Calculated properties

We ran r2SCAN, from the Fermi surface on SrRu$_2$ (Fd$\bar{3}$m) and found that its mean plasma energy ħω_p is 5.64 eV.
When Ag$_3$Sn (I4/mmm) is calculated with r2SCAN+rVV10, from the Fermi surface, the mean plasma energy ħω_p is 7.05 eV.
When Ni$_4$Ge$_3$Si (P2$_1$/m) is calculated with r2SCAN, from the Fermi surface, the mean plasma energy ħω_p is 5.08 eV.
When Ni$_4$AlGe$_3$ (R3) is calculated with r2SCAN, from the Fermi surface, the mean plasma energy ħω_p is 3.00 eV.
When MgNiAl4 (Cmcm) is calculated with r2SCAN, from the Fermi surface, the mean plasma energy ħω_p is 5.93 eV.
When La$_5$IrS$_4$ (I4/mmm) is calculated with r2SCAN, from the Fermi surface, the mean plasma energy ħω_p is 3.12 eV.
When Hf$_4$NH$_5$ (R3m) is calculated with r2SCAN, from the Fermi surface, the mean plasma energy ħω_p is 3.76 eV.
When LaIr$_2$Al$_9$ (I4$_1$/amd) is calculated with r2SCAN, from the Fermi surface, the mean plasma energy ħω_p is 2.44 eV.
We ran r2SCAN, from the Fermi surface on Y$_2$Ni$_3$ (Cmce) and found that its mean plasma energy ħω_p is 2.63 eV.
Experiment gives TaS2 (P63/mmc) a plasma energy of 2.98 eV (roughly, in the basal plane, from the integrated optical conductivity, on a single crystal). We ran r2SCAN, from the Fermi surface on 1T-tantalum disulfide and found that its mean plasma energy ħω_p is 4.81 eV.
When SrPtGe2 (Immm) is calculated with r2SCAN, from the Fermi surface, the mean plasma energy ħω_p is 3.40 eV.
We ran r2SCAN, from the Fermi surface on AlB2 (R-3m) and found that its mean plasma energy ħω_p is 7.78 eV.